First-principles data

* Ba2Pt6AlP in R-3m: MACE-MPA-0 (machine-learned potential) mean atomic volume 21.6 Å³ per atom
* Sr₂IrRuFe₂Si₄ in C222: DFT (PBEsol) mean atomic volume 16.9 Å³ per atom
* Na₆MnI₂Br₆ in Fm3̄m: r2SCAN+U+rVV10 mean atomic volume 29.3 Å³ per atom
* LuScGe2O7 in C2: MACE-MPA-0+D3(BJ) (machine-learned potential) mean atomic volume 13.0 Å³ per atom
* La₄GeAsTe₂ in P2/m: r2SCAN+rVV10 mean atomic volume 32.0 Å³ per atom
* YSbO₂F₂ in P4̄m2: TM mean atomic volume 13.5 Å³ per atom
* Na₂BaMgI₆ in P2₁: r2SCAN meta-GGA mean atomic volume 38.3 Å³ per atom
* In₂Te₂S in Cc: r2SCAN+rVV10 mean atomic volume 33.0 Å³ per atom
* Ba₀.₅Ca₀.₅F₂ in Pnma, substitutionally disordered alloy: r2SCAN meta-GGA (remark: The cell didn't keep the structure that is given, since its atoms lie 0.36 Å (rms) from their sites, so its values are those of a distorted form) mean atomic volume 15.4 Å³ per atom
* ordered MgHf₀.₅Zr₀.₅N₂ in P2/m: HSE06 hybrid DFT mean atomic volume 11.3 Å³ per atom
* CaLa2Ni3Pt6 in R-3m: r2SCAN meta-GGA mean atomic volume 17.8 Å³ per atom
* L21 NbCo₂Al: MACE-MPA-0 (machine-learned potential) mean atomic volume 13.0 Å³ per atom
* Ba2Pt3O8 in C2/m: r2SCAN meta-GGA mean atomic volume 15.3 Å³ per atom
* L12 TiPd₃: HISS mean atomic volume 14.6 Å³ per atom [expt.: volume = 13.94 Å³/atom (diffraction)]
* Zr₄MoC₄ in I4/m: r2SCAN meta-GGA mean atomic volume 13.7 Å³ per atom
* Li₃In in Fm3̄m, at 3 GPa: DFT-LDA mean atomic volume 15.3 Å³ per atom
* CsAuS₂ in P4/mbm: MACE-MPA-0 (machine-learned potential) mean atomic volume 31.8 Å³ per atom
* Ba₂SmInSe₅ in Cmc2₁: DFT (PBEsol) mean atomic volume 29.2 Å³ per atom [expt.: volume = 29.67 Å³/atom (153 K, diffraction)]
* Bi₂Te₃ in Fdd2, +1% biaxial strain in the (100) plane: PET-OMat-S (machine-learned potential) (remark: doubtful: it relaxed to a cell whose proportions differ from the given one's by over 8%) mean atomic volume 39.6 Å³ per atom [expt.: unstrained Bi2Te3 (R-3m): volume = 33.87 Å³/atom (diffraction)]
* CaTiF6 in C2/m: HSE06 hybrid DFT mean atomic volume 17.6 Å³ per atom [expt.: CaTiF6 (R-3m): volume = 16.99 Å³/atom (diffraction)]
* La₆Bi₅Sb in C2/m: r2SCAN+rVV10 mean atomic volume 36.1 Å³ per atom
* Al(C₄O₄)(OH)·3H₂O in P1̄: r2SCAN+rVV10 mean atomic volume 9.0 Å³ per atom
* MgGeSbAsO₈ in Cm: vdW-DF-cx mean atomic volume 12.0 Å³ per atom
* Ca₅Au₂ in C2/c, -1.2% uniaxial strain along [010]: DFT (PBEsol) mean atomic volume 30.5 Å³ per atom [expt.: unstrained Ca5Au2 (C2/c): volume = 31.50 Å³/atom (diffraction)]